DFT results

MgCuAl in #63
functional: r2SCAN meta-GGA
calculated bandgap energy: 0.0 eV

La2AlAs in #63
functional: HSE06 hybrid DFT
calculated bandgap energy: 0.0 eV

MnInAlSe4 in I-4
functional: HSE06 hybrid DFT
calculated bandgap energy: 2.5 eV

B1 MgS
functional: r2SCAN meta-GGA
calculated bandgap energy: 3.4 eV

TiWRuIr in #99, lattice fixed to that of TiWRuCu
functional: DFT (PBE)
calculated bandgap energy: 0.0 eV

LiGa2Sn in Fm-3m, on the lattice of LiAg2Sn
functional: rev-vdW-DF2
calculated bandgap energy: 0.0 eV

Pd3As in #82
functional: PBE+SOC
calculated bandgap energy: 0.0 eV

TlAgS in P21/m
functional: HSE06 hybrid DFT
calculated bandgap energy: 1.0 eV

K2AgSb in Cmcm
functional: HSE06 hybrid DFT
calculated bandgap energy: 1.7 eV

AgTmTe2 in #164
functional: r2SCAN+rVV10
remark: 4f levels left out
calculated bandgap energy: 0.9 eV

Zn2TiO4 in #91
functional: DD-r2SCANH with spin-orbit coupling
calculated bandgap energy: 4.8 eV
observed: Zn2TiO4 (cubic inverse spinel, Fd-3m): optical gap 3.56 eV (direct Tauc plot, phase assigned within multiphase powder, diffuse reflectance Tauc plot)

AgPb3SbTe5 in #160
functional: HSE06 hybrid DFT
calculated bandgap energy: 0.6 eV

M'-TmTaO4
functional: HSE06 hybrid DFT
remark: 4f levels left out
calculated bandgap energy: 5.9 eV

SrCoGe2O6 in C2/c
functional: r2SCAN+U
calculated bandgap energy: 2.7 eV

CaF2 in #225, under 20 GPa pressure
functional: GW (G₀W₀@PBE)
calculated bandgap energy: 11.6 eV
observed: CaF2 (Fm-3m) at ambient pressure: band gap 12.0 eV (approximate value)

löllingite-type RuAs2, under 2 GPa pressure
functional: HSE06@PBE
calculated bandgap energy: 0.9 eV
observed: RuAs2 (Pnnm) at ambient pressure: band gap 0.69 eV (powder, temperature-dependent resistivity)